Computed values

PET-OMAD-S (machine-learned potential) run on AlN4Sc3 (#44) finished: mean coefficient of linear thermal expansion at room temperature = 7.091 10⁻⁶/K, thermodynamic Grüneisen parameter γth at room temperature = 1.466, CP(T = 300 K) = 146.96 J/(mol K), S(298.15 K) = 120.48 J/(mol K)
PET-OMAD-S (machine-learned potential) run on Al4Os3Ru (#229) finished: mean coefficient of linear thermal expansion at room temperature = 7.532 10⁻⁶/K, thermodynamic Grüneisen parameter γth at room temperature = 1.866, CP(T = 300 K) = 179.68 J/(mol K), S(298.15 K) = 216.08 J/(mol K)
DFT-PBEsol run on HfZrSi2O8 (I-4m2) finished: mean coefficient of linear thermal expansion at room temperature = 2.753 10⁻⁶/K, thermodynamic Grüneisen parameter γth at room temperature = 0.722, CP(T = 300 K) = 202.0 J/(mol K), S(298.15 K) = 177.6 J/(mol K)
DFT-PBEsol run on rock-salt YS (Fm-3m) finished: mean coefficient of linear thermal expansion at room temperature = 11.17 10⁻⁶/K, thermodynamic Grüneisen parameter γth at room temperature = 1.855, CP(T = 300 K) = 46.96 J/(mol K), S(298.15 K) = 59.30 J/(mol K)
DFT-PBE run on B1 cesium fluoride (CsF) finished: mean coefficient of linear thermal expansion at room temperature = 43.60 10⁻⁶/K, thermodynamic Grüneisen parameter γth at room temperature = 1.928, CP(T = 300 K) = 52.54 J/(mol K), S(298.15 K) = 96.98 J/(mol K); vs measured: linear thermal expansion coefficient = 31.7 10⁻⁶/K, Grüneisen parameter = 1.49 (NaCl structure, 298 K, thermal expansion data), heat capacity = 51.97 J/(mol K) (298 K), standard entropy = 92.8 J/(mol K) (298 K)
PET-OMAD-S (machine-learned potential) run on AlB8Hf3 (#191) finished: mean coefficient of linear thermal expansion at room temperature = 6.116 10⁻⁶/K, thermodynamic Grüneisen parameter γth at room temperature = 1.435, CP(T = 300 K) = 198.8 J/(mol K), S(298.15 K) = 174.4 J/(mol K)
PET-OMAD-S (machine-learned potential) run on wurtzite aluminum nitride (AlN) (#186) finished: mean coefficient of linear thermal expansion at room temperature = 3.360 10⁻⁶/K, thermodynamic Grüneisen parameter γth at room temperature = 0.800, CP(T = 300 K) = 30.80 J/(mol K), S(298.15 K) = 21.12 J/(mol K); vs measured: linear thermal expansion coefficient = 4 10⁻⁶/K (hexagonal, single crystal, whisker), heat capacity = 30.6 J/(mol K) (ceramic), standard entropy = 20.2 J/(mol K) (single crystal, 298 K)
DFT-PBEsol run on CuY (#166) finished: mean coefficient of linear thermal expansion at room temperature = 12.73 10⁻⁶/K, thermodynamic Grüneisen parameter γth at room temperature = 1.454, CP(T = 300 K) = 50.34 J/(mol K), S(298.15 K) = 86.58 J/(mol K)
PET-OMAD-S (machine-learned potential) run on NbMo3 (Fm-3m) finished: mean coefficient of linear thermal expansion at room temperature = 5.284 10⁻⁶/K, thermodynamic Grüneisen parameter γth at room temperature = 1.518, CP(T = 300 K) = 93.40 J/(mol K), S(298.15 K) = 114.56 J/(mol K)
PET-OMAD-S (machine-learned potential) run on Ta4As3P (C2) finished: mean coefficient of linear thermal expansion at room temperature = 6.341 10⁻⁶/K, thermodynamic Grüneisen parameter γth at room temperature = 1.535, CP(T = 300 K) = 184.40 J/(mol K), S(298.15 K) = 236.32 J/(mol K)
DFT-PBEsol run on AlInSb2 (#115) finished: mean coefficient of linear thermal expansion at room temperature = 4.572 10⁻⁶/K, thermodynamic Grüneisen parameter γth at room temperature = 0.539, CP(T = 300 K) = 94.28 J/(mol K), S(298.15 K) = 155.16 J/(mol K)
DFT-PBEsol run on rock-salt RbCl (Fm-3m) finished: mean coefficient of linear thermal expansion at room temperature = 37.18 10⁻⁶/K, thermodynamic Grüneisen parameter γth at room temperature = 1.603, CP(T = 300 K) = 51.62 J/(mol K), S(298.15 K) = 95.08 J/(mol K); vs measured: linear thermal expansion coefficient = 40.2 10⁻⁶/K (295 K, compiled room-temperature measurements), Grüneisen parameter = 1.39 (NaCl structure, from thermal data), heat capacity = 52.41 J/(mol K) (298 K), standard entropy = 95.9 J/(mol K) (298.15 K, evaluated compilation)
DFT-PBEsol run on BiSeTeTl (#12) finished: mean coefficient of linear thermal expansion at room temperature = 20.00 10⁻⁶/K, thermodynamic Grüneisen parameter γth at room temperature = 1.734, CP(T = 300 K) = 101.52 J/(mol K), S(298.15 K) = 211.88 J/(mol K)
PET-OMAD-S (machine-learned potential) run on fcc palladium (Pd), under an applied pressure of 8 GPa finished: mean coefficient of linear thermal expansion at room temperature = 8.949 10⁻⁶/K, thermodynamic Grüneisen parameter γth at room temperature = 2.209, CP(T = 300 K) = 24.02 J/(mol K), S(298.15 K) = 33.23 J/(mol K); vs measured: Pd (Fm-3m) at ambient pressure: linear thermal expansion coefficient = 11.8 10⁻⁶/K (296 K, annealed), standard entropy = 37.6 J/(mol K) (298.15 K, evaluated compilation); Pd (fcc, Fm-3m) at ambient pressure: Grüneisen parameter = 2.18, heat capacity = 25.8 J/(mol K) (293 K)
DFT-PBEsol run on zinc blende ZnSe (#216) finished: mean coefficient of linear thermal expansion at room temperature = 7.177 10⁻⁶/K, thermodynamic Grüneisen parameter γth at room temperature = 0.809, CP(T = 300 K) = 47.50 J/(mol K), S(298.15 K) = 72.20 J/(mol K); vs measured: linear thermal expansion coefficient = 7.6 10⁻⁶/K (300 K), Grüneisen parameter = 0.75 (high-temperature value, thermal expansion), heat capacity = 49 J/(mol K) (sphalerite), standard entropy = 72.12 J/(mol K) (298 K, from fit to measured heat capacities, calorimetry)
DFT-PBEsol run on VW3 (#225) finished: mean coefficient of linear thermal expansion at room temperature = 4.671 10⁻⁶/K, thermodynamic Grüneisen parameter γth at room temperature = 1.602, CP(T = 300 K) = 94.40 J/(mol K), S(298.15 K) = 118.92 J/(mol K)